Computed values

Ti5RhSb2 in I4/mcm, No. 140 by r²SCAN => Ti 3d PDOS at EF (states/eV/Ti atom) 1.34, Rh 4d PDOS at EF (states/eV/Rh atom) 0.67, Sb 5s PDOS at EF (states/eV/Sb atom) 0.010, Sb 5p PDOS at EF (states/eV/Sb atom) 0.081
La3YO6 in Ia-3, No. 206 by r²SCAN => lanthanum phonon band centre 145 1/cm, yttrium phonon band centre 176 1/cm, oxygen phonon band centre 344 1/cm
Mg3VCl8 in R-3m, No. 166 by r2SCAN+U+rVV10 => density of states effective mass for electrons 2.7 mₑ, effective DOS Nc (T = 300 K) 1.1e+20 per cm³, CB1–CB2 separation within the CBM spin channel 0.11 eV, hole effective mass 18 mₑ, mh* (DOS) 9.5 mₑ, VB effective density of states at room temperature 7.4e+20 per cm³
Mg4P6N12Te in I-43m, No. 217 by r²SCAN => cell volume per atom 13 A^3/atom
La3Ag7Si4 in C2/m, No. 12 by r²SCAN => CIE L* 77, colour parameter a* 0.00, CIELAB b* 2, CIELAB chroma 2
C16H16O5S in P-1 by r2SCAN+rVV10 => E_hull 226 meV per atom, cohesive energy (E_coh) 4.93 eV per atom, ρ 1.50 g cm⁻³
HfZrBi in I4mm, neutral Zr-on-Bi antisite, 27-atom cell by optB88-vdW => mean density of states in a window of roughly ±0.4 eV centred on EF 0.869 states/eV per atom
C4H5NO3 in P212121, at 2 GPa by r2SCAN+D3(BJ) => calculated bandgap 4.5 eV
BaSr3Ti4O12 in P4/mmm, No. 123 by GW (G0W0 from r2SCAN) => calculated bandgap 3.3 eV [experimental value: Ba0.25Sr0.75TiO3 (alloy, Pm-3m): band gap 3.4 eV (film, UV-vis spectrophotometry)]
RbTlO2 in R-3m, No. 166 by r²SCAN => highest LO frequency of the IR-active modes 430 1/cm
CdHgZnSe3 in P3m1 by Stillinger-Weber (force field) => lowest ω_opt(Γ) (< 0 if imaginary) 49.83 1/cm
YCuAs2 in I4/mmm by r²SCAN => electronic density of states at the Fermi level N(EF) 0.19 per eV per atom